First-principles data

formula, symmetry, case, theory, remark, result, lab value
strontium yttrium oxide, #62, -, r2SCAN+rVV10, -, volume per atom 14.5 Å3/atom, volume 14.58 Å³/atom (diffraction)
sodium manganese pyrophosphate, #2, "Mg substituting for Na (5-fold site), 1 in 8", r2SCAN+rVV10, doubtful: it includes the strain energy of another functional's geometry, substitutional energy 1.31 eV, -
Ca3In2Cl8, C2/m, -, r2SCAN+rVV10, -, In 5s electron count per atom (filled states) 2.0; centroid of the occupied In 5s PDOS (E_VBM = 0) -1.67 eV; In 5p electron count per atom (filled states) 0.7; Cl 3p electron count per atom (filled states) 5.7; centroid of the occupied Cl 3p PDOS (E_VBM = 0) -2.51 eV, -
LaSr8, #139, -, DFT (r2SCAN), -, La 5d electron count per atom (filled states) 2.8; La 5d-band center vs. EF (occupied states) -0.64 eV; La 4f electron count per atom (filled states) 0.032, -
ScPt(110) [Pm-3m]/Dy2O3(110) [Ia-3], -, -, r2SCAN+rVV10, this method failed a lab check: work of separation, ideal work of separation 1.60 J m-2, -
Ga2BiBO6, #15, -, r2SCAN shifted to the HSE06 gap, -, long-wavelength refractive index 1.98; electronic dielectric constant 3.92; index of refraction n for 589 nm light 2.03; birefringence in the long-wavelength limit 0.077; 589 nm birefringence 0.078; Abbe no. 28, -
half-Heusler PtTiGe, -, C substituting for Ge, hybrid DFT (HSE06), further charges may be stable, (2+/0) transition level above the valence band 0.02 eV; (2+/0) transition level below the conduction band 1.61 eV; (0/3−) transition level above the valence band 1.21 eV; (0/3−) transition level below the conduction band 0.42 eV; (3−/4−) transition level above the valence band 1.25 eV; (3−/4−) transition level below the conduction band 0.37 eV, -
Zr2Al4C5, R-3m, -, DFT (r2SCAN), -, electrical resistivity at 300 K 57.0 μΩ·cm, -